K₃NdSb₂O₆ in No. 147, temperature: 300 by HSE -> lattice thermal conductivity along c at 300 K by the Boltzmann equation in HSE06 0.69 W/(m K)
AgBiS2 in C2/c, temperature: 300 by HSE -> lattice thermal conductivity along c at 300 K by the Boltzmann equation in HSE06 0.69 W/(m K); vs experiment: AgBiS2 (phase not stated): thermal conductivity = 0.68 W/(m K) (298 K, lattice part, n-type)
sulvanite-type Cu₃NbS₄, temperature: 300 by HSE -> lattice thermal conductivity along c at 300 K by the Boltzmann equation in HSE06 3.90 W/(m K); vs experiment: thermal conductivity = 2.71 W/(m K) (polycrystal, 323 K, laser flash)
AgInMo₂O₈ in No. 13, temperature: 300 by HSE -> lattice thermal conductivity along c at 300 K by the Boltzmann equation in HSE06 2.35 W/(m K)